DFT-r2SCAN gives triclinic CaCuF6 (space group No. 2) an electron density of states mass of 15 m_e, an effective density of conduction states at 300 K of 1.4e+21 per cm³, a distance to the next conduction band of its spin of 0.55 eV, a hole mass of 7.6 m_e, a hole density of states mass of 13 m_e and an effective density of valence states at 300 K of 1.2e+21 per cm³.
DFT-r2SCAN predicts that SrGe3 (space group I4/mmm) has a colour CIELAB (L*) of 83, a colour CIELAB (a*) of 1, a colour CIELAB (b*) of 7 and a colour CIELAB (C*) of 7.
DFT-r2SCAN predicts that tetragonal V2Mn2Fe2GeSi (space group No. 115) has a mean Bader charge (V) of 1.00 e, a mean Bader charge (Mn) of -0.21 e, a mean Bader charge (Fe) of -0.49 e, a mean Bader charge (Ge) of -0.40 e and a mean Bader charge (Si) of -0.22 e.
DFT-r2SCAN gives CaRhIn4 (space group Cmcm) a resistivity times mean free path along worst axis of 22.3 ×10⁻¹⁶ Ω m².
DFT-r2SCAN predicts that monoclinic Mg2InAlF8 (space group No. 12) has a mean Bader basin volume (Mg) of 4.9 Å³, a mean Bader basin volume (In) of 26.6 Å³, a mean Bader basin volume (Al) of 3.0 Å³ and a mean Bader basin volume (F) of 15.5 Å³.
DFT-r2SCAN predicts that AuSb2As (space group Cm) has a unscreened plasma energy of free electrons of 7.23 eV, a least unscreened plasma energy over polarisations of 6.09 eV, a lowest plasmon of 15.96 eV, a plasmonic quality −ε1/ε2 at 633 nm of 0.45, a sunlight absorbed by an opaque piece of 25 % and a daylight through a 10 nm film of 12 %.
r²SCAN+D3(BJ) predicts that triclinic C16H12N8O2 (space group No. 2) has a volume of 9.5 Å³/atom.
When CuFeO2 (R-3m) is measured, the formation enthalpy is -512.9 kJ/mol, or -1.329 eV/atom (298 K, Kubaschewski's thermochemical tables). r²SCANh gives delafossite cuprous ferrite a formation energy of -1.33 eV/atom.
r²SCAN+U gives hexagonal La3NpO6Cl3 (space group No. 176) a volume of 17.0 Å³/atom.
DFT-r2SCAN gives Cu4GaGe (space group Cmcm) a plasma frequency of 6.90 eV, a rms Fermi velocity of 9.11 ×10⁵ m/s, a resistivity times mean free path of 9.84 ×10⁻¹⁶ Ω m², a lowest plasma frequency of 5.70 eV, a highest plasma frequency of 7.51 eV and a resistivity times mean free path along best axis of 8.54 ×10⁻¹⁶ Ω m².
r²SCAN+rVV10 gives the random-alloy phase of Cu2CdSnTe3.6S0.4 (space group No. 121) a mean nearest neighbour distances (Cu–Te) of 2.57 Å, a mean nearest neighbour distances (Cu–S) of 2.29 Å, a mean nearest neighbour distances (Cd–Te) of 2.82 Å, a mean nearest neighbour distances (Cd–S) of 2.58 Å, a mean nearest neighbour distances (Sn–Te) of 2.79 Å and a mean nearest neighbour distances (Sn–S) of 2.52 Å.
r²SCAN with HSE06 band edges predicts that V on Ti's site in Y4Ti3GeO14 (space group R-3m) has a unpaired electrons (charge +1) of 0.00, a unpaired electrons (charge 0) of 1 and a unpaired electrons (charge -1) of 2.
DFT-r2SCAN predicts that hexagonal barium hexagallate (space group No. 186) (at 600 K) has a lattice thermal conductivity (a) of 2.2 W/(m K), a lattice thermal conductivity (b) of 2.2 W/(m K) and a lattice thermal conductivity (c) of 1.9 W/(m K).
r²SCAN with HSE06 band edges gives antisite P on the Ge sublattice in tetragonal Ca4GeP4 (space group No. 137) (remark: further charges may be stable) a transition level above valence band (+1/0) of 0.78 eV and a transition level below conduction band (+1/0) of 0.03 eV.
r²SCAN+rVV10 gives monoclinic C2H5N5 (space group No. 14) an electron density of states mass of 1.9 m_e, an effective density of conduction states at 300 K of 6.7e+19 per cm³, a distance to the next conduction band of 0.03 eV, a hole mass of 7.6 m_e, a hole density of states mass of 13 m_e and an effective density of valence states at 300 K of 1.2e+21 per cm³.
r²SCAN+rVV10 gives tetragonal Ba2RuAgN (space group No. 123) a computed band gap of 0.00 eV.
DFT-HSE06 predicts that the (10-14) face of rhombohedral CaAl2As2O7 (space group No. 155) (outermost layer O, subsurface Al, O and O, from the bulk band edges) has a surface ionization energy of 6.84 eV.
an optimally tuned hybrid (PBE-based, with a spin-orbit correction) gives orthorhombic AgCdInSe3 (space group No. 20) a computed excess of the least direct gap over the band gap, by the optimally tuned hybrid of 0.00 eV.
DFT-r2SCAN predicts that monoclinic Mg2VNi3Bi3 (space group No. 9) has an energy above hull of 66 meV/atom, a cohesive energy of 3.36 eV/atom, a density of 8.72 g/cm³ and a formation energy with spin-orbit coupling of -0.110 eV/atom.
r²SCAN+rVV10 gives orthorhombic Ba2AuS (space group No. 59) a states at the Fermi level per eV per atom of its element (Ba 5d) of 0.64, a states at the Fermi level per eV per atom of its element (Au 5d) of 0.023 and a states at the Fermi level per eV per atom of its element (S 3p) of 0.083.
DFT-PBEsol predicts that cubic Sr2Sn (space group No. 225) has a formation energy of -0.61 eV/atom.
DFT-r2SCAN predicts that tetragonal PrFeSi (space group No. 129) (no spin) has a volume of 19.5 Å³/atom.
DFT-HSE06 predicts that RbTlCa2F6 (space group Fm-3m) has a computed band gap of 6.69 eV.
DFT-r2SCAN gives cubic TiRuIr6 (space group No. 225) a net magnetic moment of 0.00 μB/atom.
DFT-r2SCAN predicts that tetragonal Sr6(BP4O16)(PO4) (space group No. 120) has a formation energy of -3.04 eV/atom.
DFT-r2SCAN predicts that orthorhombic Tl2Ag2F7 (space group No. 65) has an interband ε2 (3 eV) of 0.58 and an interband ε2 (5 eV) of 1.3.
DFT-r2SCAN gives hexagonal Ag2Au6Si (space group No. 189) an interband ε2 (3 eV) of 7.7 and an interband ε2 (5 eV) of 5.2.
DFT-r2SCAN predicts that VCr7 (space group I4/mmm) has a shear modulus of 102 GPa, a Young's modulus of 237 GPa, a Poisson ratio of 0.16, a density of 6.65 g/cm³, a hydrostatic bulk modulus of 117 GPa and a universal anisotropy index of 0.27.
r²SCAN+U predicts that rhombohedral Fr2RbV3F12 (space group No. 148) has an energy above hull of 0.0 meV/atom, a density of 4.81 g/cm³ and a formation energy with spin-orbit coupling of -3.208 eV/atom.
In the lab, Ti (hexagonal, P63/mmc) shows a thermal conductivity of 21.9 W/(m K) (298 K). In the lab, Ti (α (hcp), P63/mmc) shows a thermal conductivity of 21.9 W/(m K) (300 K). DFT-r2SCAN predicts that ω-titanium (at 300 K) (remark: metallic, and in good metals electrons carry most of the heat; the lattice part leaves out scattering by electrons, so may be too high) has an electronic thermal conductivity by Wiedemann Franz at 300 K of 13 W/(m K), a lattice thermal conductivity (a) of 13 W/(m K), a lattice thermal conductivity (b) of 13 W/(m K) and a lattice thermal conductivity (c) of 32 W/(m K).
r²SCAN shifted to the HSE06 gap predicts that orthorhombic SmPS (space group No. 62) has a refractive index at 589 nm (along a) of 3.56, a refractive index at 589 nm (along b) of 3.70 and a refractive index at 589 nm (along c) of 3.16.
r²SCAN+U shifted to the HSE06 gap predicts that Ca2CrMoO6 (space group P21/c) has a refractive index at 589 nm (at 41° from c) of 2.08, a refractive index at 589 nm (at 43° from a) of 2.39 and a refractive index at 589 nm (at 42° from b) of 2.67.